Computed values

According to DFT (PBE), a neutral Mo-on-Te antisite (site 1 of 2) in Mo2SSeTe2 in P3m1 (24-atom cell) has a total magnetization of the cell of 2 Bohr magnetons and a maximum local spin moment of 1.271 Bohr magnetons.

At the rVV10 level, trigonal Ge₂Te₅Y₂ in P3̄m1 shows a conduction-band effective mass of 0.18 m_e.

According to DFT (PBEsol), tetragonal AlGa₂PSb₂ in I4̄m2 has an a of 4.173 Å, a c-axis lattice parameter of 17.78 Å, a mass density of 4.730 g/cm³ and a nearest-neighbor distance averaged over all atoms of 2.530 Å.

At the r2SCAN meta-GGA level, UGeV2O10 in C2/c shows a net spin moment of 0.00 μ_B/atom.

According to r2SCAN meta-GGA, orthorhombic B₄CrNi₃ in Pmm2 has a mass density of 7.05 g/cm³, a signed distance to the hull of all other phases (positive above) of 38 meV/atom, an E_coh of 5.55 eV per atom and a DOS(E_F) of 0.31 per eV per atom.

According to DFT (PBE), cubic F₂Sr in Fm3̄m (at 20 GPa) has a cell volume per atom of 13.8 Å³ per atom. In the lab, F2Sr (Fm-3m) at ambient pressure shows a volume of 16.26 Å³/atom (diffraction).

At the HSE06 with spin-orbit coupling level, cubic AsNa₃Se₄ in I4̄3m shows a difference between the direct and fundamental band gaps (HSE06+SOC) of 0.00 eV and an E_g(HSE06) − E_g(HSE06+SOC) of 0.06 eV.

At the DFT-LDA level, ScGaN2 in R-3m (at 16 GPa) shows a hole conductivity effective mass (directional harmonic mean) of 0.666 m_e.

At the r2SCAN+U level, triclinic GdLiO₈W₂ in P1̄ (remark: the magnetic order is undecided) shows a site magnetic moment (max.) of 6.87 Bohr magnetons, a μ_0M_s of 0.53 T and a magnetic energy difference ΔE = E_other − E_FM (lowest-energy other order) of 0.0 meV per magnetic atom.

At the r2SCAN+rVV10 level, AgGe2SbTe4 in Cmmm shows a quasi-static Q_LSPR (−ε_1/ε_2) at 633 nm of 0.26, a 633 nm reflectivity of 72 %, a luminous transmittance in daylight (10 nm film) of 7 %, a difference in reflectivity between polarization directions at a wavelength of 633 nm of 2 points, an avg. imaginary dielectric constant from band-to-band transitions (800–2500 nm) of 60.4 and a ⟨σ_abs⟩/V over the 700–1350 nm band for a small sphere in H₂O of 1.6 μm² per μm³.

At the r2SCAN meta-GGA level, NaN3 in R-3m (-1.6% biaxial strain in the (0001) plane) shows an energy relative to the unstrained structure of 1.632 meV/atom and an average in-plane stress (tensile positive) of -0.781 GPa.

At the r2SCAN+D4 level, trigonal HfSb₂Se₅ in P3̄m1 shows a net spin moment of 0.00 μ_B/atom.

At the r2SCAN meta-GGA level, hexagonal SbZr in P6₃/mmc shows a mass density of 6.92 g/cm³, a signed distance to the hull of all other phases (positive above) of 17 meV/atom, an E_coh of 4.91 eV per atom and a DOS(E_F) of 0.65 per eV per atom.

At the r2SCAN+rVV10 level, trigonal BrHPd in P3m1 shows a mass density of 5.88 g/cm³, a signed distance to the hull of all other phases (positive above) of 146 meV/atom and an E_coh of 2.85 eV per atom.

At the DFT-LDA level, a 2D form of CdI2-type PtSe₂ (2 layers) shows an energy of cleavage of 0.43 J m-2.

According to PBE+D3(BJ), a 2D form of rhombohedral In₂SSe in R3m (3 layers) has an energy of cleavage of 0.31 J m-2.

At the LAK level, tetragonal Ni₂Si₂Y in I4/mmm shows a cell volume per atom of 15.2 Å³ per atom. In the lab, Ni2Si2Y (I4/mmm) shows a volume of 14.97 Å³/atom (diffraction).

According to HSE06 hybrid DFT, Li2Ba3Cd2S6 in R-3m has a computed band-gap energy of 2.99 eV.

According to r2SCAN meta-GGA, cobaltite (AsCoS) has a formation energy of -0.47 eV per atom.

According to r2SCAN meta-GGA, monoclinic Ba₃CaMoO₇ in P2/m has a formation energy of -2.92 eV per atom.

At the r2SCAN meta-GGA level, rhombohedral Fe₃Sb₂Ti₂ in R3m shows a net spin moment of 0.00 μ_B/atom.

According to PET-OMAD-S (machine-learned potential), cubic NaZn₃ in Pm3̄m has a polycrystalline longitudinal sound velocity of 3.420 km s⁻¹, a transverse elastic wave velocity in the polycrystal of 2.059 km s⁻¹ and an elastic-constant Debye temperature T_D of 265.0 K.

According to DFT (PBEsol), tetragonal Cd₂LiP₂ in I4/mmm (on the lattice of LiCu2P2) has a c-axis resistivity–mean free path product of 7.486 10⁻¹⁶ Ω m².

According to r2SCANh, CsF3 in R-3m has a formation energy of -1.52 eV per atom.